First-principles data

Mg6Si2N [Fm-3m]; PET-OMAD-S (machine-learned potential); average volume per atom 16.8 Å³ per atom
ZrNb2Ru3 [P4/mmm]; r²SCAN; absorptive part of the interband relative permittivity at 3 eV 31; absorptive part of the interband relative permittivity at 5 eV 17
ScTa3C4 [Cmmm]; r²SCAN (remark: metallic, and in good metals electrons carry most of the heat); B/G ratio 1.33; P-wave velocity V_P 7.12 km s⁻¹; transverse sound velocity 4.36 km s⁻¹; average sound speed v_avg 4.82 km s⁻¹; θ_D 639 K; amorphous limit of the lattice thermal conductivity 1.7 W m-1 K-1
ThNi2B2C [I4/mmm]; PBEsol + SOC; electron–phonon mass-enhancement parameter λ 0.63; share of the total EPC constant due to the three lowest-frequency phonon branches 31 %; critical temperature for superconductivity 4.0 K; anisotropic superconducting transition temperature 6.0 K; McMillan T_c 4.9 K; T_c^AD 5.0 K; vs measured: superconducting temperature 8 K
Sc2ZnSnO6 [R3]; LDA (remark: doubtful: it includes the strain energy of another functional's geometry); formation energy per atom -2.80 eV atom⁻¹
Al0.633V0.367Sb [F-43m], random alloy; r2SCAN+rVV10; heat of mixing 11.8 meV/atom; regular solution parameter Ω 0.102 eV per shared site; net magnetic spin moment μ_spin 0.37 μB per atom; density 4.43 g cm⁻³; unit-cell volume increase over the Vegard value 0.8 %
MnPaPu2O8 [P-1]; r²SCAN; electron density-of-states effective mass 8.6 mₑ; N_c at room temperature 6.3e+20 cm^-3; spacing of the two lowest conduction bands in the spin channel of the CBM 0.02 eV; opposite-spin CB edge relative to the overall CB minimum 0.93 eV; m_h* 4.2 mₑ; density-of-states mass m_d* for holes 2.4 mₑ
Pt2CdSi [Pmmn]; r²SCAN; volume-specific absorption cross-section σ_abs/V of a small sphere in H₂O (400–700 nm) 15 μm²/μm³; volume-specific absorption cross-section σ_abs/V of a small sphere in H₂O (700–1350 nm) 6.8 μm²/μm³
HfO2 covered by crystalline W3VN4, with 2 O/nm² at the interface; r2SCAN with HSE06 band edges (remark: a learned potential made the glass; doubtful); barrier height Φ_Bp 3.816 eV
Pt3B2 [Imma]; PET-OMat-S (machine-learned potential); lowest optical-branch frequency at the BZ center (negative for an imaginary mode) -47.09 cm⁻¹
Ca2LaRuO6 [P-1]; r²SCAN; ΔE to next VB (same spin) 0.12 eV
CaMg3Ga4 [P4/mmm]; r²SCAN; ε_1 at 633 nm -24; dielectric loss factor ε″ at 633 nm wavelength 9.6
LaRh2B2N [I4/mmm]; PET-OMAD-S (machine-learned potential); lowest optical-branch frequency at the BZ center (negative for an imaginary mode) 56.99 cm⁻¹
Hf2Cr3Mn [R-3m]; AM05; average volume per atom 14.0 Å³ per atom
La3Gd5O12 (101) surface [I212121], outermost layer GdO, subsurface O and Gd2O2, from the bulk band edges; HSE06; surface electron affinity (EA) 0.35 eV
USbAs [P4/nmm]; r²SCAN; average volume per atom 24.9 Å³ per atom; vs measured: volume 24.32 Å³/atom (diffraction)
Au3AsS3 [R3c], valence-band holes; HSE06 + SOC; absolute Seebeck coefficient S(T = 300 K) at doping level N = 1e+18 cm⁻³ 514 μV/K; absolute Seebeck coefficient S(T = 300 K) at doping level N = 1e+19 cm⁻³ 318 μV/K; absolute Seebeck coefficient S(T = 300 K) at doping level N = 1e+20 cm⁻³ 146 μV/K; absolute Seebeck coefficient S(T = 300 K) at doping level N = 1e+21 cm⁻³ 64 μV/K
HoRh2P2 [P4/nmm]; r²SCAN; shear modulus G 59 GPa; Young's modulus 160 GPa
Cs2AgCl [Cmcm]; r²SCAN; formation energy per atom -1.08 eV atom⁻¹
La6AlSe5 [C2/m]; r2SCAN+rVV10; mean Bader atomic volume of lanthanum 24.2 Å3; mean Bader atomic volume of aluminum 36.5 Å3; mean Bader atomic volume of selenium 33.4 Å3
SrCaCdP2 [Cmc21]; r2SCAN+rVV10; Sr-site V_zz 4.21 ×10²¹ V/m²; EFG asymmetry (Sr) 0.15; magnitude of C_Q(Sr) 31.0 MHz; max. NQR freq. (Sr) 5.16 MHz; Ca-site V_zz 1.36 ×10²¹ V/m²; EFG asymmetry (Ca) 0.25
Sr2PdZrO6 [P21/c]; r2SCAN + SOC (remark: The undoped crystal's own electrons and holes change the coefficient by 10 μV/K or more up to 10¹⁸ per cm³ at 900 K, and the second set's often at heavier doping and lower temperature too. Those values hang on the gap, and on giving electrons and holes the same relaxation time. r2SCAN usually makes a gap too narrow. HSE06 gives these bands a gap of 2.92 eV); undoped Seebeck coefficient at 900 K in the density-of-states scattering model -928 μV/K
MnCo2Sn [P4/mmm]; PBEsol+DMFT; largest paramagnetic-state d-shell local moment at long times 3.598 μ_B; largest instantaneous d-electron local moment 3.738 μ_B
Bi2CdO2Se2 [P42/nmc]; r2SCAN+rVV10; lattice thermal conductivity κ_a at room temperature from r2SCAN BTE calculations 2.35 W m-1 K-1; κ_ph(300 K) parallel to b from the Peierls–Boltzmann equation at the r²SCAN level 2.35 W m-1 K-1; c-axis κ_lat at room temperature from first-principles Boltzmann transport (r²SCAN) 0.70 W m-1 K-1; r2SCAN BTE mean free path Λ_50 at 50% thermal conductivity accumulation at room temperature 6.1 nm; average lattice thermal conductivity κ_L at room temperature without isotope scattering (Boltzmann transport equation, r2SCAN) 1.81 W m-1 K-1; Γ_4ph/Γ_total of heat-carrying phonons at room temperature (r2SCAN, BTE) 13.6 %